Calculated properties

compound & symmetry & system & method & remark & result & expt. \\
\hline
Sr2NiAgP2 & P-6m2 & - & DFT (r2SCAN) & - & interband imaginary permittivity ε″ at 3 eV 7.1; interband imaginary permittivity ε″ at 5 eV 6.7 & - \\
Nd4InSbS9 & P43212 & - & optB88-vdW & - & formation energy -1.67 eV/atom & - \\
CaBi2Se4 & R-3m & for T = 600 K & r2SCAN+rVV10 & - & lattice thermal conductivity κL in the a direction 1.6 W m⁻¹ K⁻¹; κ_lat (b axis) 1.6 W m⁻¹ K⁻¹ & - \\
ordered NbS0.5Se0.5Te & P3m1 & +1% (0001) biaxial strain & HISS+SOC & - & calculated energy gap 0.00 eV & - \\
a-Si0.9Al0.1N1.3/4H-SiC interface & - & - & r2SCAN with hybrid band edges & a learned potential made the glass & VBM of 4H-SiC relative to Si0.9Al0.1N1.3 0.553 eV & - \\
HfTaCo2 & Cmcm & - & DFT (r2SCAN) & - & N(EF) with SOC 0.56 per eV per atom; cohesive energy per atom with spin-orbit coupling (SOC) 5.99 eV/atom & - \\
BaRhF5 & C2/c & - & DFT (r2SCAN) & - & cell volume per atom 18.1 Å³/atom & - \\
Sr2MgCrN4 & Pmmn & - & DFT (r2SCAN) & elastically unstable & elastic stiffness C44 -47.6 GPa; elastic stiffness C55 41.7 GPa; elastic stiffness C66 66.8 GPa & - \\
Ba2OSe & P4/nmm & electrons & r2SCAN + spin-orbit coupling & - & 300 K Seebeck coefficient when doped to 1e+18 carriers per cubic centimeter -409 μV/K; 300 K Seebeck coefficient when doped to 1e+19 carriers per cubic centimeter -218 μV/K; 300 K Seebeck coefficient when doped to 1e+20 carriers per cubic centimeter -73 μV/K & - \\
Ti2Mn2Sn & Cmmm & - & DFT (r2SCAN) & - & real part of the dielectric function at 633 nm 2.6; absorptive part ε2 of the complex permittivity for 633 nm light 17 & - \\
Mn2PtAl & I4/mmm & - & DFT (r2SCAN) & - & density 9.59 g/cm³; cohesive energy per atom 4.54 eV/atom; electronic DOS g(EF) 0.616 per eV per atom & - \\
La2CuGa10 & I4/mmm & - & DFT (r2SCAN) & - & calculated energy gap 0.00 eV & - \\
Rb2CaUS4 & P2/m & - & r2SCAN+rVV10 & - & total magnetic moment per atom 0.25 Bohr magnetons per atom & - \\
orthorhombic LaLuO3 & - & point defect Vac(O), Wyckoff position 4c at (0.45, 0.25, 0.62) & r2SCAN with HSE06 band edges & further charges may be stable & emission linewidth at 300 K for electron capture by the +2 charge state 0.55 eV & - \\
TmZnAl & P63/mmc & - & DFT (r2SCAN) & - & Zn-site Vzz 5.53 ×10²¹ V/m²; Zn-site field-gradient asymmetry parameter 0.00; magnitude of the Zn quadrupole coupling constant 16.3 MHz; frequency of the uppermost Zn NQR line 4.90 MHz; Al-site Vzz 2.40 ×10²¹ V/m²; Al-site field-gradient asymmetry parameter 0.00 & - \\
RbAuH2I4 & I222 & in the RbAgH2I4 lattice & HISS & - & lowest zone-center optical phonon frequency (negative if imaginary) -465.6 cm^-1 & - \\
C26H18Cl6FeN10S2 & P-1 & - & r2SCAN+rVV10 shifted to the HSE06 gap & - & n∞ 1.92; clamped-ion dielectric permittivity ε(∞) 3.70; index of refraction n for 589 nm light 2.02; birefringence in the long-wavelength limit 0.308; birefringence at 589 nm 0.395; direct-transition absorption onset at α = 1 × 10⁴ cm⁻¹ 2.60 eV & - \\
PbCdSn2Te4 & P2/m & - & PET-OMAD-S (machine-learned potential) & - & arithmetic mean of the Voigt and Reuss shear moduli 19.36 GPa; Hill-averaged Young's modulus 50.58 GPa; Hill-averaged Poisson ratio 0.306; speed of sound (longitudinal, polycrystalline) 3.092 km/s; shear sound speed (polycrystalline) 1.635 km/s; Debye temperature ΘD from the average sound velocity 174.0 K & - \\
MgAg5Sb & P4/mmm & - & DFT (r2SCAN) & - & ρλ figure of merit along the worst transport axis 11.6 ×10⁻¹⁶ Ω m² & - \\
MgCO3·5H2O & P1 & - & r2SCAN+rVV10 & - & total magnetic moment per atom 0.00 Bohr magnetons per atom & - \\
Hf3AuC & Cmcm & - & DFT (r2SCAN) & - & C-site Vzz 0.28 ×10²¹ V/m² & - \\
LaSF & Pnma & - & hybrid DFT (HSE06) & - & calculated energy gap 4.07 eV & LaSF (P4/nmm): band gap = 2.71 eV (powder, diffuse reflectance) \\
monoclinic HfO2 & - & (Lu(Hf) + Nb(Hf)) complex & DFT (r2SCAN) & - & transition level ε(0/-) measured from the VBM 3.40 eV; transition level ε(-/2-) measured from the VBM 4.00 eV & - \\
Ba4SrH4(CN2)3 & Pba2 & - & PBEsol ΔSCF, scaled to measurement & - & predicted lowest Ce³⁺ 4f → 5d excitation energy 2.36 eV & - \\